Computed values

| compound | space group | case | functional | remark | result | measured |
|---|---|---|---|---|---|---|
| Ti$_{5}$MoGa$_{3}$ | P6$_{3}$/mcm | - | r2SCAN | - | mass per unit volume 6.38 g/cm³; energy relative to the most stable decomposition products 52 meV/atom; cohesive energy of the solid 4.61 eV per atom; DOS at the Fermi level 0.63 per eV per atom | - |
| WTiSi | Pmmn | - | mBEEF | doubtful: it includes the strain energy of another functional's geometry | ΔH$_{f}$ -0.42 eV per atom | - |
| Zn3Al2Se6 | R3 | at 300 K | r2SCAN | - | cubic anharmonic force as a percentage of the harmonic force at classical thermal displacements 19; 100 × τ$_{4ph}$⁻¹/τ$_{total}$⁻¹ for heat-carrying modes 8; tunnelling contribution as a percentage of thermal conductivity 1 | - |
| olivine-type Ca$_{2}$GeO$_{4}$(100) deposited on cubic Rb$_{2}$SnCl$_{6}$(110) | - | - | r2SCAN+rVV10 with HSE06 band edges | - | valence band discontinuity ΔE$_{v}$ (positive if higher in Ca$_{2}$GeO$_{4}$) 1.12 eV; conduction band discontinuity ΔE$_{c}$ (positive if higher in Ca$_{2}$GeO$_{4}$) 2.79 eV | - |
| ordered Hf$_{0.5}$Ti$_{0.5}$C | R$\bar{3}$m | - | r2SCAN | - | G-modulus 189 GPa; elastic modulus 453 GPa | - |
| C$_{6}$H$_{8}$K$_{2}$O$_{8}$ | P2$_{1}$/c | - | r2SCAN+rVV10 | - | mean K Bader volume 19.2 Å3; mean H Bader volume 3.7 Å3; mean C Bader volume 5.4 Å3; mean O Bader volume 15.5 Å3 | - |
| In$_{5}$Al | P4/mmm | - | r2SCAN | - | N_5s(E$_{F}$) of In in states/(eV·In atom) 0.13; N_5p(E$_{F}$) of In in states/(eV·In atom) 0.27; N_3p(E$_{F}$) of Al in states/(eV·Al atom) 0.27 | - |
| Ca$_{3}$LaTe$_{4}$ | I4/mmm | - | r2SCAN+rVV10 | - | density of states at the Fermi energy 0.29 per eV per atom | - |
| Li$_{3}$NpSe$_{4}$ | P2/c | - | r2SCAN | - | Np spin moment magnitude (with SOC) 2.39 Bohr magnetons; Se spin moment magnitude (with SOC) 0.12 Bohr magnetons | - |
| Na$_{2}$Ba$_{6}$Mn$_{2}$Ru$_{2}$O$_{17}$ | P6$_{3}$/mmc | - | r2SCAN+U | - | closest Mn–O contact distance 1.67 Å; closest Ru–O contact distance 1.88 Å; closest Na–O contact distance 2.24 Å; closest Ba–O contact distance 2.62 Å | - |
| Ba$_{3}$Se$_{2}$S | P$\bar{3}$m1 | - | r2SCAN+rVV10 shifted to the HSE06 gap | - | threshold energy for direct absorption of 1 per micrometer 3.08 eV; calculated onset energy in excess of the band gap E$_{g}$ 0.22 eV; threshold energy for direct absorption of 10 per micrometer 3.34 eV; α$_{dir}$(589 nm) 0.00 per μm; theoretical maximum power conversion efficiency of a 0.5 μm thick solar cell from direct absorption 3.4 % | - |
| Zr$_{2}$O(AsO$_{4}$)$_{2}$ | C2/m | p-type carriers | HSE06 + SOC | - | thermoelectric power at 900 K and a carrier density of 1e+18 cm⁻³ 812 μV/K; thermoelectric power at 900 K and a carrier density of 1e+19 cm⁻³ 614 μV/K; thermoelectric power at 900 K and a carrier density of 1e+20 cm⁻³ 416 μV/K; thermoelectric power at 900 K and a carrier density of 1e+21 cm⁻³ 219 μV/K | - |
| amorphous 77Ta$_{2}$O$_{5}$·23La$_{2}$O$_{3}$ | - | - | r2SCAN+rVV10 | a learned potential made the glass; this method failed its lab check; its conductivities tend to be low | 100 K thermal conductivity by the Allen-Feldman (AF) method 0.357 W/mK; 150 K thermal conductivity by the Allen-Feldman (AF) method 0.470 W/mK; 200 K thermal conductivity by the Allen-Feldman (AF) method 0.553 W/mK; 250 K thermal conductivity by the Allen-Feldman (AF) method 0.613 W/mK; 400 K thermal conductivity by the Allen-Feldman (AF) method 0.715 W/mK; 500 K thermal conductivity by the Allen-Feldman (AF) method 0.749 W/mK | - |
| Fe$_{2}$Pd$_{4}$CuAg | P4/mmm | 1/1 SL | PBEsol | - | mass per unit volume 10.70 g/cm³; mean nearest-neighbor separation 2.621 Å; cell length a 2.746 Å; c-axis length 14.59 Å; average distance between Cu and its 12 nearest neighbours 2.659 Å; average distance between Ag and its 12 nearest neighbours 2.808 Å | - |
| rock-salt scandium mononitride | Fm$\bar{3}$m | +3% (110) biaxial strain | HSE06 | - | average volume per atom 11.9 Å³/atom | unstrained ScN (Fm-3m): volume 10.94 Å³/atom (diffraction) |
| SI$_{2}$O$_{6}$ (iodosyl sulfate) | C2/c | (0 0 1) slab, top layer O, then 2 O, from the bulk band edges | r2SCAN+rVV10 | - | surface ionization potential (IP) 7.40 eV | - |